Formula, Space group, experiment, Method, E_f [eV per atom]
La3MgO, Cmmm, -, r2SCAN+rVV10, -1.28
silver zinc gallium sulfide AgZn2GaS4, I-42m, -, r²SCAN, -0.80
cesium gadolinium cadmium telluride CsGdCdTe3, Cmcm, -, r2SCAN+rVV10, -1.29
barium yttrium cobalt oxide Ba4YCo3O12, Cm, -, r2SCAN+U, -2.26
zirconium titanium selenide ZrTiSe4, C2/m, -, rVV10, -1.18
Sc6Sb2Te3Se, C2/m, -, r²SCAN, -1.33
La5B3O13, P63/m, -, r²SCAN, -3.18
FeIr3, P4/mmm, -, r²SCAN, -0.06
orthorhombic lanthanum scandium oxide, -, -, BLYP, -3.66
TiCrSi4C6, Pmm2, -, MACE-MPA-0 (machine-learned potential), -0.10
kutnohorite CaMn(CO3)2, -, -, r2SCAN+U, -2.19
Ta-Sn compound Ta2Sn, P63/mmc, -, PBEsol, 0.13
anticotunnite rubidium sulphide, -, "Rb2S (Fm-3m): formation enthalpy = -362 kJ/mol (298 K, thermochemical tables)", r2SCAN+rVV10, -1.23
Sc-Mn-Pd compound ScMnPd2, P4/mmm, -, PBEsol, -0.56
Ca-La-Ag compound CaLa2Ag, Immm, -, r²SCAN, -0.09
silver tin selenide AgSnSe, P21/c, -, r2SCAN+rVV10, -0.21
Cs2TiI2Br4, I4/mmm, -, PET-OMAD-S+D3(BJ) (machine-learned potential), -1.70
silver thallium indium sulfide Ag2TlInS4, I-4, -, r²SCAN, -0.40
Sr-Cu-Sn-Bi compound SrCu2Sn2Bi4, P4/mmm, -, r²SCAN, -0.05
europium lutetium sulfide EuLu2S3, P-3m1, -, r²SCAN, -2.21
cobalt chromium tin oxide CoCr2SnO6, R3, -, r²SCAN, -1.96
Mn-Co compound MnCo3, R-3m, -, SevenNet-0 (machine-learned potential), 0.00
BaSbTe2F, P4/nmm, -, r2SCAN+rVV10, -1.73
antiperovskite Ho3InN, -, -, r²SCAN, -1.21